* cubic MgScCu2 [Fm-3m], (111) in-plane biaxial strain of +2%, no out-of-plane cell relaxation: SevenNet-l3i5 (machine-learned potential) (remark: without LO-TO splitting) highest optical phonon frequency at Γ 235 cm-1
* W(110) deposited on SiO2(0001) (quartz structure): r2SCAN+rVV10 interfacial distance 3.26 Å
* monoclinic SrMgUO5 [C2/c]: r²SCAN convex hull distance ΔE_hull 79 meV per atom, cohesive energy of the solid 6.15 eV atom⁻¹, mass per unit volume 5.72 g cm⁻³, formation energy per atom including spin-orbit coupling -3.286 eV atom⁻¹
* tetragonal Sr2NiIn2Sn4 [I4/mmm]: r²SCAN elastic stiffness C11 67.7 GPa, elastic stiffness C12 48.8 GPa, elastic stiffness C13 37.1 GPa, elastic stiffness C33 82.3 GPa, elastic stiffness C44 18.0 GPa, elastic stiffness C66 14.9 GPa
* hexagonal ScMn6Sn6 [P6/mmm]: r²SCAN net magnetic moment μ 0.0 Bohr magnetons per atom
* orthorhombic Ni3AgCuAl3 [Pmm2]: GGA-PBEsol D(E) averaged from about 0.2 eV below to about 0.2 eV above EF 0.466 states/eV per atom
* ZnTe [F-43m], In on Zn's site: DD-RSH-CAM charge-state transition level (1+/1−) referenced to the VBM 2.20 eV, charge-state transition level (1+/1−) under the CBM 0.60 eV
* FeNi9Zn2 [P4/mmm]: r²SCAN ΔHf -0.1 eV atom⁻¹
* GaBP2 [P3m1], -1.5% biaxial strain in the (0001) plane: r²SCAN strain-induced change in total energy 6.102 meV per atom, half-trace of the in-plane stress tensor (compression negative) -4.241 GPa
* tetragonal YBi(PO4)2 [I-4m2], interstitial Bi (Bi(i)): r2SCAN with HSE06 band edges (remark: further charges may be stable) photoluminescence linewidth at 300 K for recombination of a valence-band hole with the defect in charge state +1 0.63 eV
* orthorhombic ScNi [Pnma]: r²SCAN scandium electric field gradient (Vzz) -2.29 ×10²¹ V/m², (Vxx − Vyy)/Vzz at the Sc site 0.86, Sc NQCC (absolute value) 12.2 MHz, frequency of the uppermost Sc NQR line 2.41 MHz, nickel electric field gradient (Vzz) -4.29 ×10²¹ V/m², (Vxx − Vyy)/Vzz at the Ni site 0.22
* Fe3(PO4)2(OH)2 [P21/c]: r2SCAN+U hydrogen electric field gradient (Vzz) 3.52 ×10²¹ V/m², (Vxx − Vyy)/Vzz at the H site 0.07, H NQCC (absolute value) 0.243 MHz, frequency of the uppermost H NQR line 0.187 MHz, phosphorus electric field gradient (Vzz) 1.21 ×10²¹ V/m², (Vxx − Vyy)/Vzz at the P site 0.47
* trigonal In3Sb2 [P-3m1]: r2SCAN+rVV10 mean Bader effective charge QB of In 0.39 e, mean Bader effective charge QB of Sb -0.58 e
* orthorhombic La2BiCuS5 [Pnma], negative charge carriers (e⁻): HSE06 with spin–orbit coupling Seebeck coefficient at 600 K and a carrier concentration of 1e+18 cm⁻³ -648 μV K⁻¹, Seebeck coefficient at 600 K and a carrier concentration of 1e+19 cm⁻³ -450 μV K⁻¹, Seebeck coefficient at 600 K and a carrier concentration of 1e+20 cm⁻³ -252 μV K⁻¹, Seebeck coefficient at 600 K and a carrier concentration of 1e+21 cm⁻³ -76 μV K⁻¹
* monoclinic Sr4Ca3Zn2 [C2/m]: r²SCAN shear modulus of elasticity 6.7 GPa, E-modulus 17.8 GPa, Poisson coefficient 0.33, mass per unit volume 2.66 g cm⁻³, K 17.0 GPa, universal elastic anisotropy index 1.6
* orthorhombic BaNi2Si2 [Cmcm]: r²SCAN average volume per atom 20 Å³ per atom; vs experimental value: volume = 19.70 Å³/atom (diffraction)